## K2Au2SnS4 (space group P-1)
r2SCAN+rVV10 and r2SCAN results
electron–LO-phonon coupling constant αe: 2.01
binding energy of the electron polaron: 35 meV
polaron mass for electrons: 0.70 m_0
Fröhlich α (holes): 3.05
hole polaron binding energy: 56 meV
polaron-renormalized hole effective mass: 2.4 m_0

## YCo3Si7 (space group R-3c)
r2SCAN results
C11: 317 GPa
C12: 85.9 GPa
C13: 76.3 GPa
C33: 385 GPa
C44: 134 GPa
C14: -5.3 GPa

## wadeite-type Rb2SnSi3O9
r2SCAN results
one-dimensional rms displacement of Rb atoms at 0 K: 0.050 Å
one-dimensional rms displacement of Sn atoms at 0 K: 0.031 Å
one-dimensional rms displacement of Si atoms at 0 K: 0.041 Å
one-dimensional rms displacement of O atoms at 0 K: 0.060 Å

## Y8IrIn3 (space group #186)
r2SCAN results
atomic volume: 27.9 Å³ per atom

## Mg2AuAl (space group #194)
r2SCAN results
Au–Al nearest-neighbor distance: 2.59 Å
Mg–Au nearest-neighbor distance: 2.82 Å

## Al2TeSe2 (space group #109), F atom occupying a Se lattice site (FSe)
r2SCAN+rVV10 with HSE06 band edges results
ZPL of the conduction-band-to-defect transition (initial charge state 0): 1.81 eV
reorganisation energy λ for electron capture by a centre of charge 0: 1.56 eV

## Na5MnI8 (space group #65)
r2SCAN+U+rVV10 results
magnetization: 0.094 T

## CaMn4Ge6 (space group #121)
r2SCAN results
ħω_p: 1.19 eV
root-mean-square Fermi velocity: 1.76 ×10⁵ m/s
figure of merit ρ0λ: 67.5 ×10⁻¹⁶ Ω m²
lowest plasma frequency ωp: 1.17 eV
maximum plasma frequency: 1.22 eV
ρ0λ along the best axis: 64.6 ×10⁻¹⁶ Ω m²

## Ta4FePt (space group #124)
r2SCAN results
worst-axis ρ0λ: 18.7 ×10⁻¹⁶ Ω m²
transport spin polarization: 23 %

## Li2Ti2NiPdGa2 (space group #115)
r2SCAN results
n(Ti 3d) per atom summed over filled states: 2.9
normalized first moment of the occupied Ti 3d projected density of states about the VBM: -1.49 eV
n(Ni 3d) per atom summed over filled states: 8.8
normalized first moment of the occupied Ni 3d projected density of states about the VBM: -2.19 eV
n(Pd 4d) per atom summed over filled states: 9.1
normalized first moment of the occupied Pd 4d projected density of states about the VBM: -3.87 eV

## Li2SrPbBr6 (space group R3)
r2SCAN+rVV10 results
in-plane (ab) hole effective mass: 2.0 m_0
c-axis hole mass mh,c: 3.0 m_0

## LaEuCoH6 (space group #216)
r2SCAN results
n(La 5d) per atom summed over filled states: 2.0
EF-referenced center of mass of the occupied La 5d partial DOS: -4.28 eV
n(La 4f) per atom summed over filled states: 0.2
EF-referenced center of mass of the occupied La 4f partial DOS: -3.44 eV
n(Eu 5d) per atom summed over filled states: 1.6
EF-referenced center of mass of the occupied Eu 5d partial DOS: -4.51 eV

## BaPdGe2 (space group #63)
r2SCAN results
⟨V_Bader⟩(Ba): 25.9 Å^3
⟨V_Bader⟩(Pd): 21.9 Å^3
⟨V_Bader⟩(Ge): 23.2 Å^3

## amorphous Fe73Ni14P13
r2SCAN results
remark: a learned potential made the glass
specific heat capacity in the harmonic approximation at 500 K: 0.453 J/g·K
specific heat capacity in the harmonic approximation at 600 K: 0.458 J/g·K

## ordered MnSe1.5S0.5 (space group #164)
r2SCAN+rVV10 results
⟨V_Bader⟩(Mn): 9.9 Å^3
⟨V_Bader⟩(Se): 26.0 Å^3
⟨V_Bader⟩(S): 23.7 Å^3

## TaSi (space group #225)
r2SCAN results
calculated E_gap: 0.00 eV

## non-crystalline AlO (atomic ratio Al:O = 40:60), Co interstitial (Co_i), averaged over sites
HSE06 results
remark: this method failed its lab check; a learned potential made the glass
double donor level (2+/+) above Ev: 2.99 eV
double donor level (2+/+) below Ec: 2.47 eV
donor level (+/0) above Ev: 4.57 eV
donor level (+/0) below Ec: 0.89 eV

## ScPdCuAl (space group #216)
r2SCAN results
formation energy: -0.68 eV per atom

## Ca4ScZn5 (space group P4/mmm)
r2SCAN results
volume-normalized absorption cross section of a small nanosphere in water (400–700 nm): 29 μm²/μm³
volume-normalized absorption cross section of a small nanosphere in water (700–1350 nm): 7.2 μm²/μm³

## ZnTiGa2 (space group #123), fixed MgTiGa2 cell
r2SCAN results
min. optical phonon freq. at Γ (imag. as negative): 126.2 cm^-1

## BiO2 (space group Pnna), Sn substituting for Bi (site 1 of 2), 1 in 16
PBEsol results
substitution energy: 0.12 eV

## zinc-blende BeSe (space group #216), pressure: 5 GPa
r2SCAN+D4 results
average high-frequency dielectric constant: 5.657
n∞ (orientational average): 2.378
birefringence (ne − no): 0.000
measured: BeSe (F-43m) at ambient pressure: electronic permittivity = 6.1

## CaY2O4 (space group #227)
PBE0 results
ε(0): 12.3

## Zr2MoAg (space group #123)
PBEsol+DMFT results
largest lasting magnetic moment of any d shell in the paramagnetic regime: 0.086 Bohr magnetons
largest unscreened (instantaneous) d-shell local moment: 1.709 Bohr magnetons
mass enhancement m*/m: 1.035

## Ba2AlGe2 (space group #12), (11-1) surface
r2SCAN results
workfunction: 1.91 eV

## BaxSr1−xCu2O2 (x = 0.875) (space group #141), statistically disordered mixed crystal
r2SCAN results
formation energy: -1.50 eV per atom

## CsPd3GeSi (space group P-6m2)
r2SCAN results
bulk modulus B0: 84 GPa

## AlVO3 (space group #11)
r2SCAN+U results
hole effective mass along the b axis: 4.3 m_0
hole effective mass along a: 5.6 m_0

## Pd2AgSn (space group Fm-3m)
r2SCAN results
g(EF): 0.36 per eV per atom

## Mn(IO3)2 (space group #4)
r2SCAN results
energy offset ΔE to the next same-spin valence band: 0.06 eV

## rock-salt ErAs(100) on cubic GaP(100)
r2SCAN+rVV10 results
remark: this method failed a lab check: work of separation
ideal work of separation (W_sep): 0.76 J m⁻²

## KPaAs2 (space group #166)
r2SCAN+rVV10 results
formation energy: -1.00 eV per atom